Zn's ionization energy is 9.39 eV.

For He, the ionization energy is 24.59 eV.

What is the ionization energy of Re? It is 7.83 eV.

Tables give the ionization energy of Mn as 7.43 eV.